- In1 O1 (I4/mmm, tetragonal): DFT-PBEsol volume 18.0 Å³/atom
- MnSbO2At (P21/m): r²SCAN+rVV10 volume 21.7 Å³/atom
- Cu2ZnSiS4 (Pc): DFT-HSE06 volume 18.4 Å³/atom [experimental value: Cu2ZnSiS4 (Pmn21): volume 18.26 Å³/atom (296 K, diffraction)]
- Mn1 Si2 V1 Y1 (I4̄m2, tetragonal): DFT-r2SCAN volume 16.8 Å³/atom
- Be9 N10 Si3 (Pm, monoclinic): r²SCAN+rVV10 volume 7.6 Å³/atom
- La2CoIr3B4C2 (C222): DFT-PBEsol volume 12.5 Å³/atom
- Pb2 Se3 Sr1 (Immm, orthorhombic): DFT-r2SCAN volume 30.1 Å³/atom
- Ge1 Ru1 Se1 (Pmn2₁, orthorhombic): r²SCAN+rVV10 volume 17.1 Å³/atom
- Hf2 Mo1 Pb1 (P4/mmm, tetragonal): DFT (LDA) volume 19.4 Å³/atom
- Cu2 F8 Pd1 (C2/m, monoclinic): r²SCAN+U+rVV10 volume 12.0 Å³/atom
- Al3 Fe1 Ni2 (P4/mmm, tetragonal): DFT-r2SCAN volume 11.8 Å³/atom
- C₁₄H₁₉N₂O₂ (Cc, monoclinic): r²SCAN+rVV10 volume 8.7 Å³/atom
- Mn1 Na1 Rh1 Se3 (Cmcm, orthorhombic): DFT-r2SCAN volume 20.8 Å³/atom
- MgScPt4Ga2 (Amm2): DFT-PBEsol volume 16.0 Å³/atom
- SrMg2Hg6 (Immm): DFT-PBEsol volume 23.8 Å³/atom
- A15 Cr₃Ir: r²SCAN+rVV10 volume 12.1 Å³/atom [experimental value: volume 12.71 Å³/atom (diffraction)]